| Formula | Symmetry | Functional | Result | observed |
|---|---|---|---|---|
| LaCeSe2S | Cmcm | HSE06 | calculated min. direct gap 1.65 eV | - |
| BaLuAgSe2S | Cmcm | r²SCAN+rVV10 | calculated min. direct gap 2.01 eV | - |
| TlSrUBr6 | P-31c | HSE06 | calculated min. direct gap 3.02 eV | - |
| Na2UZrN4 | P2/m | HSE06 | calculated min. direct gap 2.35 eV; calculated band gap including spin-orbit coupling 2.01 eV; calculated direct band gap with SOC 2.29 eV | - |
| SrSiO3 (strontium metasilicate) | P-1 | HSE06 | calculated min. direct gap 6.48 eV; calculated band gap including spin-orbit coupling 6.39 eV | - |
| Li2TiOS2 | P21/c | HSE06 | calculated min. direct gap 3.44 eV; calculated band gap including spin-orbit coupling 3.32 eV | - |
| hashemite (barium chromate) | - | B3LYP | calculated min. direct gap 4.80 eV | band gap = 2.63 eV (powder, UV-visible diffuse reflectance) |
| C4H12F2Ga2N2O8P2 | P-1 | HSE06 | calculated min. direct gap 6.84 eV; calculated band gap including spin-orbit coupling 6.84 eV | - |